Calculated properties

Formula & Space group & System & Theory & Remark & Calculated electronic band gap [eV] & observed \\
\hline
BaSrYNbO6 & F-43m & - & hybrid DFT (HSE06) & - & 4.5 & - \\
MgSnP₂O₈ & C2/m, monoclinic & - & B3PW91 & - & 5.2 & - \\
MnGa₄ & Im-3m, cubic & (001) in-plane biaxial strain of +2%, no out-of-plane cell relaxation & DFT (PBEsol) & - & 0.0 & unstrained MnGa4 (Im-3m): band gap 0 eV (a metal, no gap) \\
In₈AsP₃Sb₄ & C2, monoclinic & - & SOGGA11 & - & 0.2 & - \\
monoclinic KLuW₂O₈ & - & - & HSEsol & - & 5.1 & - \\
Bi₂O₂S & Pnnm, orthorhombic & uniaxially strained by +0.5% along [001] & RS-DDH & - & 1.5 & - \\
Ge₅Te₄Se & C2/m, monoclinic & - & hybrid DFT (HSE06) & - & 0.4 & - \\
ZnNi₂AsO₆ & P1, triclinic & - & r2SCAN+U & - & 0.8 & - \\
Zr₃Ta₃FeGa₂ & P-62m, hexagonal & - & DFT (r2SCAN) & - & 0.0 & - \\
BaCaGa4O8 & Imm2 & - & DD-r2SCANH with spin-orbit coupling & - & 6.4 & - \\
Zn₂₀BeS₂₀ & P1, triclinic & - & DD-r2SCANH with spin-orbit coupling & - & 3.4 & - \\
C₁₄H₁₂N₂O₄ & P-1, triclinic & 6 GPa & GLLB-SC & - & 3.7 & - \\
BaVNiP₂(100) & I-4m2, tetragonal & d_slab = 5.8 Å & hybrid DFT (HSE06) & - & 0.0 & - \\
ZnSnₓSi₁₋ₓP₂ (x = 0.625) & I-42d, tetragonal & randomly substituted solid solution & hybrid DFT (HSE06) & - & 1.9 & - \\
Rb₃La₃NpS₈ & R-3m, rhombohedral & - & r2SCAN+rVV10 & - & 1.1 & - \\
C₄H₉N & P2₁/c, monoclinic & shear strain of +2.25% between the [100] and [010] directions & r2SCAN+D3(BJ) & doubtful: the cell may not be fully relaxed & 4.6 & - \\